| Formula | Space group | System | Method | Remark | Result | experiment |
|---|---|---|---|---|---|---|
| GdMgAu | P-62m | - | r²SCAN | - | net spin moment 0.0 μ_B/atom | - |
| amorphous O-In-Ga-Zn (14.3 at.% In, 14.3 at.% Ga and 14.3 at.% Zn, balance O) | - | copper interstitial defect (Cu_i) | HSE06 | this method failed its lab check; a learned potential made the glass | site-to-site standard deviation of the ε(+3/+2) transition level relative to the valence band maximum 0.36 eV; site-to-site standard deviation of the ε(+2/+1) transition level relative to the valence band maximum 0.23 eV | - |
| Ra2LuNbO6 | Fm-3m | - | r2SCAN + SOC | - | r2SCAN+SOC band gap 3.35 eV | - |
| FePd7 | I4/mmm | (101) surface, terminated by half a layer of Fe over Pd | r²SCAN | - | E_surf 1.9 J/m2 | - |
| Ca2RhIn6 | P-3m1 | - | r²SCAN | - | color coordinate L* 81; CIE a* 3; CIE 1976 b* coordinate 2; C* (CIELAB color) 4 | - |
| Ga5P3Se3 | Pmm2 | - | PBEsol | - | electron effective mass m* 0.20 m₀ | - |
| amorphous Hf0.83Ta0.17O2.08 | - | - | r2SCAN+rVV10 | a learned potential made the glass | ε∞ 4.42; static dielectric constant 19.3 | - |
| Hf2SnO5 | P21/c | substitutional scandium impurity at the hafnium site (ScHf) | a hydrogen-like model (on r2SCAN+rVV10's band mass) | a hydrogen-like estimate | acceptor transition level of the defect above the valence band maximum (HSE06) 0.06 eV; deepest defect energy level above the VBM or below the CBM, whichever is closer (DFT-HSE06) 0.06 eV | - |
| KTl2CdCl5 | Immm | - | r2SCAN+rVV10 | - | energy spacing of the two uppermost valence bands 0.61 eV | - |
| TlRhTe2 | P-3m1 | - | r2SCAN+rVV10 | - | modulus of elasticity in shear 23 GPa; Young modulus 60 GPa | - |
| Zr4CoBi2 | I4/mcm | - | r²SCAN | - | real part ε1 of the complex permittivity for 633 nm light 7.9; imaginary permittivity ε″ at 633 nm 20 | - |
| RhBi2 | P-1 | - | PBEsol+DMFT at 600 K with a fixed double counting, paramagnetic | - | paramagnetic DMFT band gap 0.0 eV; mass renormalisation factor within DMFT 1.00; Sommerfeld constant per formula unit calculated within DMFT 1.4 mJ/(mol K²); largest equal-time local moment along one axis in DMFT 1.15 μB; maximum single-axis long-lived local moment of the paramagnetic phase from DMFT 0.00 μB | RhBi2 (phase not stated): band gap 0 eV (a metal, no gap) |
| LaAl2Ge2 | P-3m1 | - | PBEsol | - | lowest zone-center optical phonon frequency (negative if imaginary) 99.70 cm⁻¹ | - |
| Cs5Rb2OCl | Cmc21 | - | r2SCAN+rVV10 | - | worst-axis ρ0λ 135 ×10⁻¹⁶ Ω m² | - |
| C2As2F12N2Te4 | P21/c | at a pressure of 4 GPa | rVV10 | doubtful | harmonic mean of the directional hole effective masses 1.618 m₀ | - |
| Cu2ZnGaTe4 | I-42m | (101) surface, terminated by Te over Cu, Te and Ga | r2SCAN+rVV10 | - | work function φ 5.4 eV | - |
| CaMgRh2O2 | Fmmm | - | r²SCAN | without LO-TO splitting | highest phonon wavenumber at q = 0 (without LO–TO splitting) 698 cm⁻¹ | - |
| CaIrO3-type magnesium metagermanate | - | substitutional molybdenum impurity at the germanium site (MoGe), 1/6 substitution | AK13 | doubtful: differences from other cells or methods may come from unequal k-meshes, smearings or other settings | largest atomic spin magnetic moment 1.796 μB | - |
| BiSb3Te6 | R-3m | - | r2SCAN+rVV10 | - | B/G 1.55; longitudinal sound velocity 2.92 km/s; transverse sound velocity 1.72 km/s; mean sound velocity vm 1.90 km/s; Debye temperature θD 176 K; κL,min 0.34 W/m-K | - |
| Cr3Ge | Pm-3n | chromium vacancy (V_Cr) diffusion, path: the easiest that leads in all three directions | r2SCAN on a learned potential's paths | - | activation energy for migration in all three dimensions 2.03 eV | - |
| S (elemental sulfur) | P3221 | - | r2SCAN+rVV10 | - | V/N 24 Å3/atom | S (Fddd): volume 26.15 Å³/atom (293 K, diffraction) |
| SrMoO4 (strontium molybdate(VI)) | P21/c | substitutional chlorine impurity at the oxygen site (ClO), crystallographic site 4e at (0.34, 0.6, 0.01), synthesis conditions most favoring the defect | r2SCAN with HSE06 band edges | further charges may be stable | defect formation energy at mid-gap 0.87 eV | - |
| PtS | P42/mmc | at 9 GPa | PBEsol | without LO-TO splitting | highest phonon wavenumber at q = 0 (without LO–TO splitting) 510 cm⁻¹ | - |
| Sr2ZnSbP | P21/m | strontium-on-zinc antisite (SrZn), at the allowed chemical potentials that minimize its formation energy | r2SCAN+rVV10 with HSE06 band edges | - | defect formation energy at mid-gap 1.60 eV | - |
| SrCaAuSb | F-43m | uniaxially strained by +1.5% along [100] | PET-OMAD-S (machine-learned potential) | - | lowest zone-center optical phonon frequency (negative if imaginary) 37.98 cm⁻¹ | - |
| PtTi3N2 | P63/mmc | - | r²SCAN | - | reflectance at a wavelength of 450 nm 57 %; reflectance at a wavelength of 550 nm 57 %; reflectance at a wavelength of 633 nm 59 %; reflectance at a wavelength of 650 nm 61 % | - |
| MgCdGeTe4 | I-4 | - | r2SCAN+rVV10 | - | bulk modulus B0 31 GPa | - |
| cubic scandium(III) oxide | Ia-3 | pair made of a substitutional nitrogen impurity at the oxygen site and a hydrogen interstitial defect (N_O–H_i) | r²SCAN | N_O–H_i(+5) may not be converged | (3+/5+) transition level above the valence band 0.29 eV | - |
| LaRu2AsSi | I4mm | - | MACE-MPA-0 (machine-learned potential) | - | C44 69.68 GPa; maximum zone-centre phonon frequency ω_max of the modelled cell 328.8 cm⁻¹; Voigt-Reuss-Hill Poisson ratio ν_VRH 0.263; vL (polycrystal) 5.310 km/s; shear sound speed (polycrystalline) 3.013 km/s; Debye characteristic temperature from elastic data 378.6 K | - |
| Zr3InN | Cmcm | - | r²SCAN | - | dNN(Zr–N) 2.25 Å; dNN(Zr–In) 3.02 Å | - |
| WZnAl2 | I4/mmm | - | PBEsol | - | lowest zone-center optical phonon frequency (negative if imaginary) 121.5 cm⁻¹ | - |
| Mo12NiSi3 | Pmmm | - | r²SCAN | - | bulk modulus B0 265 GPa | - |